Q: What does r2SCAN+rVV10 give for Rb4PoSe in P4/mmm?
A: The shortest Rb–Se distance is 3.52 Å and the shortest Rb–Po distance is 3.68 Å.

Q: What does r2SCAN give for the (121) facet of orthorhombic dimolybdenum carbide?
A: The surface formation energy is 2.81 J/m2.

Task: estimate the r2SCAN+rVV10 result for amorphous B77C12Si6N5 at 1.938 g/cm³ (remark: a learned potential made the glass; this method failed its lab check; its conductivities tend to be low).
Answer: κAF(600 K) 1.44 W/(m K)

Task: estimate the r2SCAN+rVV10 result for Pm-3m CoAl(100) on P-43m Cu3NbSe4(100), fit 2.
Answer: shortest nearest-neighbor distance across the interface 2.34 Å and interface dipole potential -0.448 eV

Q: What does PBEsol give for the (010) facet of La₄CoSn in C2/m (without spin polarization)?
A: The vacuum work function is 2.96 eV.

Task: estimate the r2SCAN+U result for ludlamite Fe₃(PO₄)₂·4H₂O.
Answer: formation energy from the elements -1.66 eV/atom

Q: What does r2SCAN+rVV10 give for the (010) facet of Cu₂GeTe₃ (copper germanium telluride) in Imm2?
A: The vacuum work function is 4.68 eV.

Q: What does r2SCAN+rVV10 give for C₁₈H₁₀Cl₂N₄O₄ in P1̄?
A: The volume per atom is 10.3 Å³/atom.
In the lab, C18H10Cl2N4O4 (P-1) shows a volume of 10.88 Å³/atom (293 K, diffraction).

Q: What does r2SCAN give for the 189Os nuclear gamma resonance (NGR) spectrum of Rb₃OsH₇ in P4₂/mnm?
A: The Os IS (vs. 189Ir source) is 0.06 mm/s.

Task: estimate the MACE-MPA-0 (machine-learned potential) result for V₃Hf₄Ga in Pmmm.
Answer: lowest ω_opt(Γ) (< 0 if imaginary) 47.14 1/cm

Task: estimate the r2SCAN result for NaSrZn₂F₈ in I4̄.
Answer: average QTAIM atomic volume of Na 8.2 Å³, average QTAIM atomic volume of Sr 15.7 Å³, average QTAIM atomic volume of Zn 9.5 Å³ and average QTAIM atomic volume of F 15.0 Å³

Q: What does r2SCAN give for the (0001) facet of BeO (beryllium oxide) in P6₃/m (top layer BeO, then BeO)?
A: The surface formation energy is 1.35 J/m2.

Task: estimate the r2SCAN result for the (011) facet of BaRh₂Si₂ in P2₁/c.
Answer: surface formation energy 1.07 J/m2

Q: What does r2SCAN+rVV10 give for Cr (110) on a ZrSiO₄ (100) (zircon type) substrate?
A: The interfacial separation is 1.69 Å.

Q: What does r2SCAN give for Mo₂IrB₂ in Immm?
A: The mean interband ε″ (800–2500 nm) is 49.

Task: estimate the r2SCAN result for a neutral Vac_Ba center in BaHfF₆ (barium hexafluorohafnate) in Cmme (Ba-rich regime).
Answer: formation energy E_f 14.66 eV